{"formula": "LiCl (Fm-3m, Z = 4, diffraction)", "source": "lab-measured", "unit cell volume [Å³]": 136}
{"formula": "Zr2Fe (I4/mcm, Z = 4, diffraction)", "source": "lab-measured", "unit cell volume [Å³]": 228.1}